Computed values

AlBr2F (Cmc21) by r2SCAN meta-GGA → volume 34.8 Å³ per atom
LiTi4CuAs2 (I4/mcm) by r2SCAN meta-GGA (remark: the magnetic order is undecided) → magnetic moment 0.00 μB per atom
GdOsH6 (R3m, rhombohedral) by r2SCAN meta-GGA → magnetic moment 0.00 μB per atom
Ca3RhN3 (P6_3/m, hexagonal) by r2SCAN meta-GGA → magnetic moment 0.00 μB per atom
LiLa (P-6m2, hexagonal) by DFT (PBE) → density 3.99 g/cm³, energy above competing phases 147 meV/atom, cohesive energy 2.77 eV/atom, states at Fermi level 0.97 per eV per atom
zinc-blende ZnS (F-43m, cubic), -0.8% biaxial strain in the (001) plane by DFT (PBEsol) → density 4.252 g/cm³, mean distance to the nearest neighbour 2.312 Å, shortest distance from S to its first shell of neighbours 2.312 Å, longest distance from S to its first shell of neighbours 2.312 Å; vs lab value: unstrained ZnS (cubic, F-43m): density 4.08 g/cm³
LaB2N3 (Cm, monoclinic) by r2SCAN meta-GGA (remark: without LO-TO splitting) → highest zone-center phonon 1168 cm⁻¹
Li2AuCl3 (C2/m) by r²SCAN+rVV10 → density 4.00 g/cm³, energy above competing phases 95 meV/atom, cohesive energy 3.27 eV/atom
LaVTcB6 (Imm2, orthorhombic) by r2SCAN meta-GGA → formation energy -0.60 eV per atom
rhombohedral germanium monoselenide, nanosheet, 5 layers by rev-vdW-DF2 → cleavage energy 1.00 J/m²
Y3BiThSe5 (Cmmm, orthorhombic) by r²SCAN+rVV10 → formation energy -1.65 eV per atom
Hg3(SCN)2 (C2/m, monoclinic) by r²SCAN+D4 → magnetic moment 0.00 μB per atom
TiCrAs2 (P-3m1, trigonal) by r2SCAN meta-GGA → volume 17.1 Å³ per atom
ThMn2Si2 (I4/mmm, tetragonal) by r2SCAN meta-GGA → density 7.49 g/cm³, energy above competing phases -104 meV/atom, cohesive energy 4.98 eV/atom, states at Fermi level 0.36 per eV per atom
TlY2GaS4 (R-3m, rhombohedral) by DD-r²SCANH with spin-orbit coupling → theoretical band gap 1.98 eV
Zr3Co (Cmcm, orthorhombic) by r2SCAN meta-GGA → largest atomic moment 0.86 μB, magnetisation 0.00 T, size of the spin polarisation at Fermi level 0.0 %, lead of parallel spins over the best other order -15 meV per magnetic atom
nickeline (nickel arsenide) (P6_3/mmc, hexagonal) by DFT-LDA → density of states within about 0.2 eV of the Fermi level 0.538 states/eV per atom, mean Fermi velocity 5.922 10⁵ m/s
B2 ruthenium aluminide (Pm-3m, cubic) by DFT (PBE) → bulk modulus 204 GPa; vs lab value: bulk modulus 208 GPa (polycrystal, experimental column of Table 8)
NdTcB2O8 (P-1, triclinic), no spin by r²SCAN+rVV10 → Young's modulus 48 GPa
Li2PdF4 (I4/mmm) by r2SCAN meta-GGA → formation energy -2.33 eV per atom
Li3Ni4O8 (P-1, triclinic) by r²SCAN+U → density 4.79 g/cm³, energy above competing phases 15 meV/atom
SrLaNi2O4 (I4/mmm, tetragonal), double counting: following, kelvin: 600 by PBEsol+DMFT at 600 K → magnetic ions' share of the states at the poorer edge of the gap by DMFT, taken as 0 if there is no gap or a wide band sets it 0.0 %
Y2MgGa2 (P4/mbm) by rev-vdW-DF2 → formation energy -0.59 eV per atom
CsPb2F5 (I4/mcm, tetragonal) by r2SCAN meta-GGA → density 6.47 g/cm³, energy above competing phases 42 meV/atom, cohesive energy 3.95 eV/atom
Eu4O3Br2 (P-3m1) by DFT (PBE) → largest atomic moment 6.65 μB, magnetisation 1.62 T, size of the spin polarisation at Fermi level 96 %, lead of parallel spins over the best other order 0.0 meV per magnetic atom
In3As2Sb (I-4m2, tetragonal) by DFT (PBEsol) (remark: without LO-TO splitting) → highest zone-center phonon 203 cm⁻¹
perovskite cesium cadmium fluoride by PET-OMAD-S (machine-learned potential) → bulk modulus 62 GPa; vs lab value: bulk modulus 63.31 GPa (perovskite (cubic), 298 K, adiabatic, ultrasonic pulse)
NiMnF4 (P2) by r²SCAN+U → density 4.38 g/cm³, energy above competing phases 67 meV/atom
PbLaO2Cl (Cmcm) by r2SCAN meta-GGA (remark: without LO-TO splitting) → highest zone-center phonon 536 cm⁻¹
Be5Co (F-43m) by DFT (PBEsol) → formation energy -0.18 eV per atom
MgMn2Cr2Se6 (R-3, rhombohedral) by r2SCAN meta-GGA → largest atomic moment 4.32 μB, magnetisation 0.00 T, lead of parallel spins over the best other order -5 meV per magnetic atom
purple gold (AuAl2) by DFT (PBEsol) → density of states within about 0.2 eV of the Fermi level 0.303 states/eV per atom, mean Fermi velocity 10.88 10⁵ m/s, Drude plasma energy (mean over directions) 7.605 eV, resistivity times mean free path, ρλ (mean over directions) 10.18 10⁻¹⁶ Ω m²